Simulation summary

crystal	space group	case	method	remark	result	observed
1T-TaTe2	P-3m1	-	HSE06+D3(BJ)	-	lowest optical-branch frequency at the BZ center (negative for an imaginary mode) 124.5 cm⁻¹	-
Be2Sn2P3Sb	C2	-	PBEsol	-	lowest optical-branch frequency at the BZ center (negative for an imaginary mode) 80.88 cm⁻¹	-
YHf2Rh3	P4/mmm	-	PBEsol	-	lowest optical-branch frequency at the BZ center (negative for an imaginary mode) 53.85 cm⁻¹; phonon resistivity ρph perpendicular to c at T = 300 K 26.93 micro-ohm cm; phonon contribution to the c-axis resistivity at 300 K 32.92 micro-ohm cm; electron-phonon coupling strength λ 0.579; average distance an electron travels between collisions at 300 K 4.134 nm	-
brookite TiO2	Pbca	+1.6% uniaxial strain along [001], other dimensions held	r2SCAN+D3(BJ)-ATM	-	lowest optical-branch frequency at the BZ center (negative for an imaginary mode) 115.4 cm⁻¹; average high-frequency dielectric constant 6.332; mean long-wavelength refractive index 2.516	unstrained TiO2 (P42/mnm): electronic permittivity = 6.34 (average over crystal directions); unstrained TiO2 (brookite, Pbca): refractive index = 2.63
Ba4GeBr4	C2/m	-	PET-MAD-S 1.6 (machine-learned potential)	-	lowest optical-branch frequency at the BZ center (negative for an imaginary mode) 35.44 cm⁻¹	-
LiO2Cl	Cmcm	at 2 GPa	LDA	-	lowest optical-branch frequency at the BZ center (negative for an imaginary mode) 67.86 cm⁻¹	-
TiPtGa	P63/mmc	-	MACE-MPA-0 (machine-learned potential)	-	lowest optical-branch frequency at the BZ center (negative for an imaginary mode) 75.48 cm⁻¹	-
SrCa2Al	P4/mmm	-	PET-OMat-S (machine-learned potential)	-	lowest optical-branch frequency at the BZ center (negative for an imaginary mode) 63.49 cm⁻¹	-
WPtAg	P4/nmm	biaxial ε∥ = +1.2%, (001) plane	HSE06	-	lowest optical-branch frequency at the BZ center (negative for an imaginary mode) 27.80 cm⁻¹	-
C2H6O6	P21/c	at 3 GPa	HSE06+D3	-	lowest optical-branch frequency at the BZ center (negative for an imaginary mode) 69.89 cm⁻¹	-
BaSnS3	C2/m	-	PBEsol	-	lowest optical-branch frequency at the BZ center (negative for an imaginary mode) 45.84 cm⁻¹	-
ScIn2SbTe6	Pm	-	r2SCAN+rVV10	-	lowest optical-branch frequency at the BZ center (negative for an imaginary mode) 19.74 cm⁻¹	-
AgCuAl3	P-3m1	-	PBEsol	-	lowest optical-branch frequency at the BZ center (negative for an imaginary mode) 59.77 cm⁻¹	-
SeF4	P21	at 0.5 GPa	HSE06+D3(BJ)	doubtful: it relaxed to a cell whose proportions differ from the given one's by over 8%	lowest optical-branch frequency at the BZ center (negative for an imaginary mode) 31.06 cm⁻¹	-
PbMg3SeTe3	Pmm2	-	PBEsol	-	lowest optical-branch frequency at the BZ center (negative for an imaginary mode) 27.99 cm⁻¹; average high-frequency dielectric constant 6.402; mean long-wavelength refractive index 2.530	-
baddeleyite-type NbNO	P21/c	+1.5% biaxial strain in the (010) plane, other dimensions held	r²SCAN	-	lowest optical-branch frequency at the BZ center (negative for an imaginary mode) 153.0 cm⁻¹; average high-frequency dielectric constant 9.320; mean long-wavelength refractive index 3.053	-
La2ZnCu3	Pmm2	-	PBEsol	-	lowest optical-branch frequency at the BZ center (negative for an imaginary mode) 67.92 cm⁻¹	-
CaLaIr	I4mm	-	MACE-MPA-0 (machine-learned potential)	-	lowest optical-branch frequency at the BZ center (negative for an imaginary mode) 54.57 cm⁻¹	-
AlGa3N3As	Cm	-	r²SCAN	-	lowest optical-branch frequency at the BZ center (negative for an imaginary mode) 86.19 cm⁻¹	-
BaSr2Zn3O6	C2	-	r²SCAN	-	lowest optical-branch frequency at the BZ center (negative for an imaginary mode) 59.79 cm⁻¹; average high-frequency dielectric constant 3.723; mean long-wavelength refractive index 1.929	-
Li2Zn2AsP	Cm	uniaxial [100] strain of -1.2%	PBEsol	-	lowest optical-branch frequency at the BZ center (negative for an imaginary mode) 84.86 cm⁻¹	-
NaLi2Nb3O6	Cm	-	r²SCAN	-	lowest optical-branch frequency at the BZ center (negative for an imaginary mode) 167.8 cm⁻¹	-
HfAuGa	P-62m	-	HSE06	-	lowest optical-branch frequency at the BZ center (negative for an imaginary mode) 37.23 cm⁻¹	-
WRu3Si4	R3	in the WRu3Ge4 lattice	PBEsol	-	lowest optical-branch frequency at the BZ center (negative for an imaginary mode) 122.6 cm⁻¹	-